First-principles data

| compound | symmetry | case | functional | remark | result | observed |
|---|---|---|---|---|---|---|
| Fe9Pt2Ni | P4/mmm | - | SOGGA | - | density of states within about 0.4 eV of the Fermi energy 1.162 states/eV per atom; spin polarization near EF -34.03 %; largest on-site spin moment 2.659 μB | - |
| Mg2Cd3Se3Te2 | R3m | - | DFT-r2SCAN | - | direction-averaged hole mass mh (harmonic mean) 0.353 m₀ | - |
| La2Mg6Zn3 | P-62m | - | DFT-r2SCAN | - | abs. cross section per particle volume (small sphere in water, 400–700 nm) 23 μm²/μm³; abs. cross section per particle volume (small sphere in water, 700–1350 nm) 4.4 μm²/μm³ | - |
| Al2GeS | I-42d | - | DFT-r2SCAN | - | electron–LO-phonon coupling constant αe 0.327; polaronic binding energy of a conduction electron 15 meV; e⁻ polaron eff. mass 0.41 m₀; αh 0.419; hole polaron binding energy 20 meV; h⁺ polaron eff. mass 0.63 m₀ | - |
| ScZrRuCo | P4mm | - | DFT-HSE06 | doubtful | magnetic moment 0.10 μ_B/atom | - |
| GeS2 | Fdd2 | +1.6% uniaxial strain parallel to [010] | DFT-PBEsol | - | atomic volume 27.8 Å³ per atom | unstrained GeS2 (Fdd2): volume 24.82 Å³/atom (diffraction) |
| Sc6NiRu | I4/mmm | - | DFT-r2SCAN | - | 450 nm reflectance 44 %; 550 nm reflectance 42 %; 633 nm reflectance 47 %; 650 nm reflectance 47 % | - |
| ThCr2Si2-type TbIr2Si2(0 0 1) | - | terminated by a half layer of Tb over Si | DFT-r2SCAN | - | half the trace of the surface stress tensor (tensile positive) 0.8 N/m | - |